Calculated properties

compound	space group	case	method	remark	result	experiment
Co2Ni4Zn	C2/m	-	r2SCAN	metallic, and in good metals electrons carry most of the heat	K/G 2.27; compressional wave velocity 5.92 km s⁻¹; shear sound velocity 3.12 km s⁻¹; average sound velocity 3.49 km s⁻¹; Debye characteristic temperature 469 K; κph,min 1.4 W m⁻¹ K⁻¹	-
Ni2CoSi	P2_1/m	-	r2SCAN + spin-orbit coupling	-	orbital moment μL of Co for b-axis magnetisation 0.048 Bohr magnetons	-
Ta4AlC2	Cmcm	-	r2SCAN	-	real part of the dielectric function at 633 nm 4.8; imaginary part of the dielectric constant at a wavelength of 633 nm 23	-
Y8AsP3Se4	R-3m	-	r2SCAN	-	450 nm reflectance 24 %; 550 nm reflectance 17 %; 633 nm reflectance 9 %; 650 nm reflectance 8 %	-
Cs2LiSnBr5	Cmc2_1	-	r2SCAN+rVV10	-	energy above the hull (EAH) 23 meV per atom; energy of cohesion 3.14 eV atom⁻¹; ρ 4.04 g/cm³; formation enthalpy with spin-orbit coupling -1.569 eV atom⁻¹	-
Sr2AlO3H	I4mm	-3% biaxial strain in the (110) plane	HISS+SOC	-	calculated band gap Eg 6.08 eV	-
BaCrN2	Cmce	-	r2SCAN	-	maximum local moment m_max 1.03 Bohr magnetons; magnetization 0.00 T; magnitude of the spin polarisation P at the Fermi energy 0.00 %; energy of the lowest non-ferromagnetic order relative to the ferromagnetic state -81 meV per magnetic atom	-
Sr2MgZn7	P-4m2	-	r2SCAN	-	mean atoms-in-molecules (AIM) basin volume for Sr 19.7 Å³; mean atoms-in-molecules (AIM) basin volume for Mg 8.8 Å³; mean atoms-in-molecules (AIM) basin volume for Zn 23.0 Å³	-
Sr3La(CN2)2F5	Cm	-	r2SCAN	-	K/G 2.65; compressional wave velocity 5.29 km s⁻¹; shear sound velocity 2.65 km s⁻¹; average sound velocity 2.98 km s⁻¹; Debye characteristic temperature 364 K; κph,min 1.0 W m⁻¹ K⁻¹	-
argyrodite Ag8GeS6	-	-	PBEsol	it relaxed far from the starting structure	V/N 19.1 Å3/atom	volume 19.99 Å³/atom (diffraction)
Ba8Ca7La8Bi8ZnO48	C2/m	-	r2SCANh	-	net magnetization 0.00 μB/atom	-
Ba2CdAl7	P-4m2	-	r2SCAN	-	resistivity × MFP, worst axis 102 ×10⁻¹⁶ Ω m²	-
C2/c Li3TaO4(001)/Amm2 La4O4Se3(100)	-	-	r2SCAN+rVV10 with HSE06 band edges	-	hole barrier from Li3TaO4 into La4O4Se3 -2.48 eV; electron barrier from La4O4Se3 into Li3TaO4 1.45 eV	-
C12H2F8N2	P2_1/c	-	r2SCAN+rVV10 shifted to the HSE06 gap	-	RI at 589 nm (59° from the c axis) 1.44; index of refraction for b-polarized light (589 nm) 2.08; index of refraction at 28° to the a-axis for a wavelength of 589 nm 2.30	-
VMnB3	Cmcm	-	r2SCAN	-	second-order elastic constant C11 466 GPa; second-order elastic constant C12 109 GPa; second-order elastic constant C13 130 GPa; second-order elastic constant C22 606 GPa; second-order elastic constant C23 101 GPa; second-order elastic constant C33 638 GPa	-
Sr2(VO)3(SeO3)5	Pnma	-	r2SCAN0	-	lattice parameter a 16.799 Å; length of lattice vector b 10.610 Å; c lattice constant 9.020 Å	a = 16.921, b = 10.644, c = 9.059 Å (293 K, diffraction, on the paper's own axes)
LTB	I4_1cd	-	r2SCAN	-	Li root mean square displacement (1D RMSD) at 0 K 0.091 Å; B root mean square displacement (1D RMSD) at 0 K 0.052 Å; O root mean square displacement (1D RMSD) at 0 K 0.055 Å	-
Sn2BeCd3Se6	P3m1	-	PET-MAD-S 1.6 (machine-learned potential)	without LO-TO splitting	highest-frequency Γ mode without LO–TO splitting 433 cm^-1	-
HP-clinoenstatite magnesium metasilicate	-	F dopant on an O site, Wyck. 8f, x/a = 0.12, y/b = 0.27, z/c = 0.13	HSE06	-	(-/+) level relative to the valence band maximum 5.33 eV; (-/+) level's depth below the conduction band minimum 1.30 eV	-
ScAuAl2	P4/mmm	-	r2SCAN	-	ΔHf -0.59 eV atom⁻¹	-
AlBN2	P-4m2	+1.5% biaxial (110) strain at constant perpendicular cell length	PET-MAD-S 1.6 (machine-learned potential)	-	lowest q = 0 optical phonon frequency ν_opt (minus sign if imaginary) 434.0 cm^-1	-
CsNaMg2P2	P4mm	-	PBEsol	without LO-TO splitting	highest-frequency Γ mode without LO–TO splitting 345 cm^-1	-
BiClF2	Cmcm	-	r2SCAN+rVV10 shifted to the HSE06 gap	-	n(0) 2.07; optical dielectric constant 4.30; refractive index at 589 nm 2.14; optical birefringence (λ → ∞) 0.374; birefringence (λ = 589 nm) 0.442; V-number 23	-
BaMnP	P4/nmm	-	optB88-vdW	-	ΔHf -0.76 eV atom⁻¹	-